First-principles data

With r2SCAN, we obtain for cubic magnesium hexafluorozirconate (Fm3̄m) a low-frequency dielectric constant of 5.4.

With PBEsol, we obtain for fluorite cadmium fluoride a low-frequency dielectric constant of 8.5. In the lab, CdF2 (Fm-3m) shows a static permittivity of 8 (cubic fluorite, radio-frequency impedance).

Calculations on orthorhombic Mg₂K₂SbAs (Imma) with PBEsol (remark: doubtful) yield a low-frequency dielectric constant of 12.9.

With PBEsol, we obtain for bixbyite In2O3 (Ia-3) (remark: doubtful) a low-frequency dielectric constant of 11.4.

Calculations on orthorhombic Li₂GeSe₃ (Cmc2₁) with r2SCAN yield a low-frequency dielectric constant of 7.7.

Calculations on cubic ordered Cs₀.₂₅K₀.₇₅Cl (Pm3̄m) with PBEsol yield a low-frequency dielectric constant of 7.0.

With PBEsol, we obtain for zinc blende ZnSe (-0.5% (001) biaxial strain) (remark: doubtful) a low-frequency dielectric constant of 10.3. In experiments on unstrained ZnSe (F-43m), the static permittivity is 8.8 (0 K, low-frequency capacitance).

With PBEsol, we obtain for rhombohedral zinc germanium nitride (R3̄m) (remark: doubtful) a low-frequency dielectric constant of 57.1.